Values from experiment

| compound | unit cell volume, measured |
|---|---|
| Y2BeO4 (Pnma, 28 atoms per cell, diffraction) | 363.6 Å³, or 12.98 Å³ per atom |
| C6H13O2N3S (P-1, 50 atoms per cell, 173 K, diffraction) | 462.4 Å³, or 9.25 Å³ per atom |
| NaFe3P3O12 (C2/c, 76 atoms per cell, diffraction) | 877 Å³, or 11.54 Å³ per atom |
| HoVO3 (Pnma, Z = 4, diffraction) | 227 Å³, or 11.35 Å³ per atom |
| Bi2TeIClO8 (Cc, 104 atoms per cell, 293 K, diffraction) | 1698 Å³, or 16.33 Å³ per atom |
| Sr3B2S6 (C2/c, 44 atoms per cell, diffraction) | 1014 Å³, or 23.05 Å³ per atom |
| Ba3GdRu2O9 (P63/mmc, 30 atoms per cell, diffraction) | 441.9 Å³, or 14.73 Å³ per atom |
| PtSn (NiAs type, P63/mmc, 4 atoms per cell) | 78.9 Å³, or 19.73 Å³ per atom |